Calculated properties

DFT-r2SCAN run on TlCu6O8Br (space group Fm-3m, #225) finished: ħω_p = 1.33 eV, Fermi velocity v_F (rms) = 2.38 ×10⁵ m/s, λ × ρ_0 = 68.9 ×10⁻¹⁶ Ω m², transport spin polarisation = 91 %
DFT-r2SCAN run on SrFe2As2 (space group I4/mmm) finished: ħω_p = 0.98 eV, Fermi velocity v_F (rms) = 2.93 ×10⁵ m/s, λ × ρ_0 = 160 ×10⁻¹⁶ Ω m², lowest plasma frequency ω_p = 0.96 eV, max. plasma freq. = 1.01 eV, product of bulk resistivity and mean free path (ρ_0λ) along the optimal axis = 149 ×10⁻¹⁶ Ω m² [experiment: plasma energy = 2.16 eV (single crystal, in the basal plane, 300 K, ellipsometry)]
DFT-r2SCAN run on TiMo3As4 (space group Pm, #6) finished: ħω_p = 2.62 eV, Fermi velocity v_F (rms) = 2.62 ×10⁵ m/s, λ × ρ_0 = 20.5 ×10⁻¹⁶ Ω m², lowest plasma frequency ω_p = 2.18 eV, max. plasma freq. = 3.08 eV, product of bulk resistivity and mean free path (ρ_0λ) along the optimal axis = 16.3 ×10⁻¹⁶ Ω m²
DFT-r2SCAN run on TiNb2V2B6 (space group Cmmm, #65) finished: ħω_p = 3.53 eV, Fermi velocity v_F (rms) = 4.57 ×10⁵ m/s, λ × ρ_0 = 19.2 ×10⁻¹⁶ Ω m², lowest plasma frequency ω_p = 3.29 eV, max. plasma freq. = 3.68 eV, product of bulk resistivity and mean free path (ρ_0λ) along the optimal axis = 17.0 ×10⁻¹⁶ Ω m²
DFT-r2SCAN run on Sr2CaPd9 (space group R-3m, #166) finished: ħω_p = 2.87 eV, Fermi velocity v_F (rms) = 2.57 ×10⁵ m/s, λ × ρ_0 = 19.3 ×10⁻¹⁶ Ω m², lowest plasma frequency ω_p = 2.25 eV, max. plasma freq. = 3.13 eV, product of bulk resistivity and mean free path (ρ_0λ) along the optimal axis = 16.3 ×10⁻¹⁶ Ω m²
DFT-r2SCAN run on Y3Mg3PtCuZn (space group P-6) finished: ħω_p = 3.74 eV, Fermi velocity v_F (rms) = 3.88 ×10⁵ m/s, λ × ρ_0 = 15.6 ×10⁻¹⁶ Ω m², lowest plasma frequency ω_p = 3.26 eV, max. plasma freq. = 4.54 eV, product of bulk resistivity and mean free path (ρ_0λ) along the optimal axis = 9.69 ×10⁻¹⁶ Ω m²
DFT-r2SCAN run on Ba4ZnIn3 (space group P4/mmm, #123) finished: ħω_p = 3.97 eV, Fermi velocity v_F (rms) = 5.55 ×10⁵ m/s, λ × ρ_0 = 19.5 ×10⁻¹⁶ Ω m², lowest plasma frequency ω_p = 3.51 eV, max. plasma freq. = 4.18 eV, product of bulk resistivity and mean free path (ρ_0λ) along the optimal axis = 16.8 ×10⁻¹⁶ Ω m²
DFT-r2SCAN run on BaCeSn2S6 (space group Pmc21, #26) finished: ħω_p = 0.77 eV, Fermi velocity v_F (rms) = 1.99 ×10⁵ m/s, lowest plasma frequency ω_p = 0.51 eV, max. plasma freq. = 1.01 eV
DFT-r2SCAN run on YSc3Al8 (space group R3m, #160) finished: ħω_p = 3.71 eV, Fermi velocity v_F (rms) = 4.16 ×10⁵ m/s, λ × ρ_0 = 16.0 ×10⁻¹⁶ Ω m², lowest plasma frequency ω_p = 3.59 eV, max. plasma freq. = 3.76 eV, product of bulk resistivity and mean free path (ρ_0λ) along the optimal axis = 15.5 ×10⁻¹⁶ Ω m²
DFT-r2SCAN run on NbWSi (space group Pnma, #62) finished: ħω_p = 4.01 eV, Fermi velocity v_F (rms) = 4.09 ×10⁵ m/s, λ × ρ_0 = 13.5 ×10⁻¹⁶ Ω m², lowest plasma frequency ω_p = 3.51 eV, max. plasma freq. = 4.73 eV, product of bulk resistivity and mean free path (ρ_0λ) along the optimal axis = 10.2 ×10⁻¹⁶ Ω m²
DFT-r2SCAN run on Y2MgZn7 (space group P-4m2, #115) finished: ħω_p = 5.92 eV, Fermi velocity v_F (rms) = 6.99 ×10⁵ m/s, λ × ρ_0 = 10.3 ×10⁻¹⁶ Ω m², lowest plasma frequency ω_p = 5.07 eV, max. plasma freq. = 6.31 eV, product of bulk resistivity and mean free path (ρ_0λ) along the optimal axis = 9.02 ×10⁻¹⁶ Ω m²
DFT-r2SCAN run on BaBiTeO6 (space group P312, #149) finished: ħω_p = 0.76 eV, Fermi velocity v_F (rms) = 1.32 ×10⁵ m/s, λ × ρ_0 = 150 ×10⁻¹⁶ Ω m², lowest plasma frequency ω_p = 0.48 eV, max. plasma freq. = 0.86 eV, product of bulk resistivity and mean free path (ρ_0λ) along the optimal axis = 118 ×10⁻¹⁶ Ω m²
DFT-r2SCAN run on HfAuGa2 (space group P4/mmm) finished: ħω_p = 5.46 eV, Fermi velocity v_F (rms) = 7.80 ×10⁵ m/s, λ × ρ_0 = 13.8 ×10⁻¹⁶ Ω m², lowest plasma frequency ω_p = 5.18 eV, max. plasma freq. = 5.97 eV, product of bulk resistivity and mean free path (ρ_0λ) along the optimal axis = 11.3 ×10⁻¹⁶ Ω m²
DFT-r2SCAN run on YSc2ZnO (space group P4/mmm, #123) finished: ħω_p = 3.00 eV, Fermi velocity v_F (rms) = 3.83 ×10⁵ m/s, λ × ρ_0 = 20.8 ×10⁻¹⁶ Ω m², lowest plasma frequency ω_p = 2.97 eV, max. plasma freq. = 3.07 eV, product of bulk resistivity and mean free path (ρ_0λ) along the optimal axis = 20.6 ×10⁻¹⁶ Ω m²
DFT-r2SCAN run on La4NiGa3 (space group Pmm2, #25) finished: ħω_p = 2.36 eV, Fermi velocity v_F (rms) = 2.49 ×10⁵ m/s, λ × ρ_0 = 24.7 ×10⁻¹⁶ Ω m², lowest plasma frequency ω_p = 2.17 eV, max. plasma freq. = 2.60 eV, product of bulk resistivity and mean free path (ρ_0λ) along the optimal axis = 21.4 ×10⁻¹⁶ Ω m²
DFT-r2SCAN run on UCo2P2 (space group P4/nmm) finished: ħω_p = 2.69 eV, Fermi velocity v_F (rms) = 3.00 ×10⁵ m/s, λ × ρ_0 = 22.1 ×10⁻¹⁶ Ω m², lowest plasma frequency ω_p = 1.00 eV, max. plasma freq. = 3.21 eV, product of bulk resistivity and mean free path (ρ_0λ) along the optimal axis = 15.5 ×10⁻¹⁶ Ω m²
DFT-r2SCAN run on AlGe (space group Imm2, #44) finished: ħω_p = 5.64 eV, Fermi velocity v_F (rms) = 11.6 ×10⁵ m/s, λ × ρ_0 = 20.5 ×10⁻¹⁶ Ω m², lowest plasma frequency ω_p = 1.84 eV, max. plasma freq. = 9.13 eV, product of bulk resistivity and mean free path (ρ_0λ) along the optimal axis = 8.80 ×10⁻¹⁶ Ω m²
DFT-r2SCAN run on Nb2VCo9 (space group P4/mmm, #123) finished: ħω_p = 3.66 eV, Fermi velocity v_F (rms) = 3.23 ×10⁵ m/s, λ × ρ_0 = 13.8 ×10⁻¹⁶ Ω m², lowest plasma frequency ω_p = 2.96 eV, max. plasma freq. = 3.97 eV, product of bulk resistivity and mean free path (ρ_0λ) along the optimal axis = 11.2 ×10⁻¹⁶ Ω m²
DFT-r2SCAN run on PtZn2Ga (space group P63/mmc, #194) finished: ħω_p = 6.03 eV, Fermi velocity v_F (rms) = 10.3 ×10⁵ m/s, λ × ρ_0 = 14.5 ×10⁻¹⁶ Ω m², lowest plasma frequency ω_p = 4.11 eV, max. plasma freq. = 6.79 eV, product of bulk resistivity and mean free path (ρ_0λ) along the optimal axis = 11.8 ×10⁻¹⁶ Ω m²
r2SCAN+rVV10 run on SrCaCu2 (space group R3m, #160) finished: ħω_p = 4.26 eV, Fermi velocity v_F (rms) = 6.09 ×10⁵ m/s, λ × ρ_0 = 17.6 ×10⁻¹⁶ Ω m², lowest plasma frequency ω_p = 4.17 eV, max. plasma freq. = 4.30 eV, product of bulk resistivity and mean free path (ρ_0λ) along the optimal axis = 17.0 ×10⁻¹⁶ Ω m²
DFT-r2SCAN run on La3In4Al2 (space group C2/m, #12) finished: ħω_p = 2.76 eV, Fermi velocity v_F (rms) = 4.15 ×10⁵ m/s, λ × ρ_0 = 29.1 ×10⁻¹⁶ Ω m², lowest plasma frequency ω_p = 2.59 eV, max. plasma freq. = 2.89 eV, product of bulk resistivity and mean free path (ρ_0λ) along the optimal axis = 26.5 ×10⁻¹⁶ Ω m²
DFT-r2SCAN run on Ni4Ga3Al (space group P4/mmm, #123) finished: ħω_p = 7.03 eV, Fermi velocity v_F (rms) = 7.49 ×10⁵ m/s, λ × ρ_0 = 7.57 ×10⁻¹⁶ Ω m², lowest plasma frequency ω_p = 6.76 eV, max. plasma freq. = 7.17 eV, product of bulk resistivity and mean free path (ρ_0λ) along the optimal axis = 7.31 ×10⁻¹⁶ Ω m²
DFT-r2SCAN run on Heusler ScPd2In finished: ħω_p = 5.90 eV, Fermi velocity v_F (rms) = 6.97 ×10⁵ m/s, λ × ρ_0 = 10.0 ×10⁻¹⁶ Ω m²
DFT-r2SCAN run on CoNi (space group Pmmn) finished: ħω_p = 6.20 eV, Fermi velocity v_F (rms) = 4.90 ×10⁵ m/s, λ × ρ_0 = 9.26 ×10⁻¹⁶ Ω m², lowest plasma frequency ω_p = 6.13 eV, max. plasma freq. = 6.28 eV, product of bulk resistivity and mean free path (ρ_0λ) along the optimal axis = 8.64 ×10⁻¹⁶ Ω m²
DFT-r2SCAN run on Sc4Pt7Ga6 (space group Im-3m, #229) finished: ħω_p = 2.92 eV, Fermi velocity v_F (rms) = 4.40 ×10⁵ m/s, λ × ρ_0 = 26.3 ×10⁻¹⁶ Ω m²
DFT-r2SCAN run on Y2FeZn (space group P4/mmm, #123) finished: ħω_p = 4.02 eV, Fermi velocity v_F (rms) = 3.72 ×10⁵ m/s, λ × ρ_0 = 13.6 ×10⁻¹⁶ Ω m², lowest plasma frequency ω_p = 3.86 eV, max. plasma freq. = 4.10 eV, product of bulk resistivity and mean free path (ρ_0λ) along the optimal axis = 12.9 ×10⁻¹⁶ Ω m²
DFT-r2SCAN run on HfZrPd4In2 (space group P-6m2, #187) finished: ħω_p = 4.57 eV, Fermi velocity v_F (rms) = 5.03 ×10⁵ m/s, λ × ρ_0 = 12.6 ×10⁻¹⁶ Ω m², lowest plasma frequency ω_p = 3.99 eV, max. plasma freq. = 4.83 eV, product of bulk resistivity and mean free path (ρ_0λ) along the optimal axis = 11.6 ×10⁻¹⁶ Ω m²
DFT-r2SCAN run on Ca6Au2S (space group P21/c, #14) finished: ħω_p = 2.41 eV, Fermi velocity v_F (rms) = 3.24 ×10⁵ m/s, λ × ρ_0 = 29.4 ×10⁻¹⁶ Ω m², lowest plasma frequency ω_p = 2.18 eV, max. plasma freq. = 2.54 eV, product of bulk resistivity and mean free path (ρ_0λ) along the optimal axis = 26.6 ×10⁻¹⁶ Ω m²
DFT-r2SCAN run on LaBi2O6 (space group P-31m) finished: ħω_p = 1.62 eV, Fermi velocity v_F (rms) = 1.98 ×10⁵ m/s, λ × ρ_0 = 40.4 ×10⁻¹⁶ Ω m², lowest plasma frequency ω_p = 0.73 eV, max. plasma freq. = 1.91 eV, product of bulk resistivity and mean free path (ρ_0λ) along the optimal axis = 30.0 ×10⁻¹⁶ Ω m²
DFT-r2SCAN run on CmAtO5 (space group C2/c, #15) finished: ħω_p = 0.53 eV, Fermi velocity v_F (rms) = 2.28 ×10⁵ m/s, λ × ρ_0 = 602 ×10⁻¹⁶ Ω m², lowest plasma frequency ω_p = 0.18 eV, max. plasma freq. = 0.87 eV, product of bulk resistivity and mean free path (ρ_0λ) along the optimal axis = 253 ×10⁻¹⁶ Ω m²
DFT-r2SCAN run on EuPdPtAl2 (space group P4/nmm, #129) finished: ħω_p = 3.77 eV, Fermi velocity v_F (rms) = 3.92 ×10⁵ m/s, λ × ρ_0 = 14.9 ×10⁻¹⁶ Ω m², lowest plasma frequency ω_p = 3.06 eV, max. plasma freq. = 4.08 eV, product of bulk resistivity and mean free path (ρ_0λ) along the optimal axis = 12.3 ×10⁻¹⁶ Ω m²
DFT-r2SCAN run on La4W3N10 (space group I4/mmm, #139) finished: ħω_p = 1.64 eV, Fermi velocity v_F (rms) = 2.51 ×10⁵ m/s, λ × ρ_0 = 72.9 ×10⁻¹⁶ Ω m², lowest plasma frequency ω_p = 0.44 eV, max. plasma freq. = 1.98 eV, product of bulk resistivity and mean free path (ρ_0λ) along the optimal axis = 52.0 ×10⁻¹⁶ Ω m²